[r2SCAN with HSE06 band edges] orthorhombic Cu2MgSiSe2S2 in Fmm2, S monovacancy (V_S), in the growth that favours it most: formation energy with Fermi level at valence band top (charge +2) = 1.05 eV, formation energy with Fermi level at valence band top (charge +1) = 2.02 eV, formation energy with Fermi level at valence band top (charge 0) = 2.29 eV, formation energy with Fermi level at valence band top (charge -1) = 4.10 eV, formation energy with Fermi level at valence band top (charge -2) = 6.19 eV
[r2SCAN] monoclinic CsRbC2N2 in Pc, 2 + 2 superlattice: onset of strong absorption (10 per μm) = 6.340 eV, reflectance at 589 nm = 5.784 %, refractive index at 589 nm = 1.633, extinction coefficient at 589 nm = 0.000, refractive index at 193 nm = 2.137, extinction coefficient at 193 nm = 0.199
[r2SCAN with HSE06 band edges] rutile SnO2 in P42/mnm, F on O's site, in the growth that favours it most (remark: further charges may be stable): formation energy with Fermi level at valence band top (charge +1) = -2.42 eV, formation energy with Fermi level at valence band top (charge 0) = 0.40 eV
[r2SCAN] monoclinic CoTe5 in P2/m, at 3 GPa: volume = 27 Å³ per atom
[r2SCAN] hexagonal Ba3BPO3 in P63/mmc: lattice constant a = 5.515 Å, lattice constant c = 13.62 Å, density = 4.646 g/cm³, mean distance to the nearest neighbour = 2.148 Å [experiment: a = 5.502, c = 13.506 Å (diffraction)]
[r2SCAN] VSe in P63/mmc: energy above hull = 0.0 meV/atom, cohesive energy = 4.66 eV/atom, density = 5.86 g/cm³
[PET-OMat-S (machine-learned potential)] LaAg4Zn in F-43m, Au substituting for Ag, 1 in 16: substitution energy = -0.5 eV
[LDA (VWN)] trigonal Al2BPAs2 in P3m1: mean electron mass = 0.16 electron masses
[r2SCAN] orthorhombic Ti5Sn in Cmmm: lowest optical phonon at the zone centre (negative if imaginary) = 138.8 cm⁻¹
[r2SCAN+rVV10] triclinic C8H10N4O5 in P-1: elastic constant (C11) = 31.5 GPa, elastic constant (C12) = 14.0 GPa, elastic constant (C13) = 20.6 GPa, elastic constant (C22) = 21.3 GPa, elastic constant (C23) = 14.0 GPa, elastic constant (C33) = 45.2 GPa
[r2SCAN+rVV10 with HSE06 band edges] hexagonal W3MoS8 in P-6m2, S monovacancy (V_S), site 2h at 1/3 2/3 0.44, in the growth that favours it most: formation energy with Fermi level in mid gap = 1.77 eV
[HSE06 + spin-orbit coupling] orthorhombic Bi(SeO3)Cl in P212121, holes (remark: The holes are so heavy that they may hop rather than move in bands, which the calculation assumes): Seebeck coefficient at 600 K (doping 1e+18 per cm³) = 780 μV/K, Seebeck coefficient at 600 K (doping 1e+19 per cm³) = 582 μV/K, Seebeck coefficient at 600 K (doping 1e+20 per cm³) = 384 μV/K, Seebeck coefficient at 600 K (doping 1e+21 per cm³) = 189 μV/K
[a learned potential, on a structure that the potential relaxed and DFT didn't] monoclinic Sr2Ta4H11 in Cm: volume by a learned potential, on a structure that it relaxed and DFT didn't = 10.31 Å³ per atom, formation energy by a learned potential, on a structure that it relaxed and DFT didn't = -0.288 eV per atom, energy above rivals by a learned potential, on a structure that it relaxed and DFT didn't = 64 meV per atom
[r2SCAN + spin-orbit coupling] monoclinic Ag2MgSiSe3S in Cm: undoped conductivity over relaxation time (best conducting, 900 K) = 0.0020 ×10¹⁸ per Ω m s, undoped conductivity over relaxation time (second, 900 K) = 0.0018 ×10¹⁸ per Ω m s, undoped conductivity over relaxation time (third, 900 K) = 0.0015 ×10¹⁸ per Ω m s
[rev-vdW-DF2] hexagonal Zr2N2Te in P63/mmc, -2% biaxial strain in the (0001) plane: calculated band gap = 0.0 eV
[r2SCAN] Mg2ZrGa in P4/mmm: mean Bader charge (Zr) = 0.07 e, mean Bader charge (Ga) = -2.23 e
[r2SCAN+rVV10] monoclinic Ba2PdP in P21/m: mean Bader basin volume (Ba) = 29.9 Å³, mean Bader basin volume (Pd) = 29.5 Å³, mean Bader basin volume (P) = 30.2 Å³
[HSE06] monoclinic IGZO in P2/m, F at an interstitial site next to Li on the Zn site (F_i–Li_Zn), an ordered alloy (remark: Li_Zn–F_i(0) can rearrange into a lower defect; Li_Zn–F_i can rearrange into a lower defect; F_i can rearrange into a lower defect): binding energy (positive if they attract) (Li_Zn(0) + F_i(0) → Li_Zn–F_i(0)) = 0.64 eV
[r2SCAN] TaP in P-6m2, (10-10) surface: surface energy = 2.7 J/m²
[r2SCAN+rVV10] P-4m2 InGaSb2(100) [zincblende (110)] on P21/c La2SiO5(010): work of separation = 0.763 J/m², shortest distance across = 2.18 Å, interface dipole = 1.39 eV
[r2SCAN] trigonal cadmium oxide in P3m1: energy above hull = 84 meV/atom, cohesive energy = 3.13 eV/atom, density = 6.54 g/cm³ [experiment: CdO (cubic, Fm-3m): density 8150 kg/m³ (298 K); CdO (rocksalt, Fm-3m): cohesive energy 3.2 eV per atom]
[r2SCAN] tetragonal CuAuGe in P4/nmm: reflectance (450 nm) = 73 %, reflectance (550 nm) = 74 %, reflectance (633 nm) = 69 %, reflectance (650 nm) = 68 %
[r2SCAN] tetragonal Ag2CdSe4 in I41/a: density = 6.601 g/cm³, mean distance to the nearest neighbour = 2.553 Å, lattice constant a = 7.100 Å, lattice constant c = 12.86 Å, mean distance from the Se site to its 2 nearest neighbours = 2.522 Å
[r2SCAN] elpasolite Cs2NaScF6, at 300 K: lattice thermal conductivity = 1.7 W/(m K), isotopically pure lattice thermal conductivity = 1.7 W/(m K), lattice thermal conductivity in 100 nm grains = 1.3 W/(m K), lattice thermal diffusivity = 0.78 mm²/s, isochoric heat capacity = 2.17 MJ/(m³ K), heat capacity weighted anharmonic linewidth percent of frequency = 4.6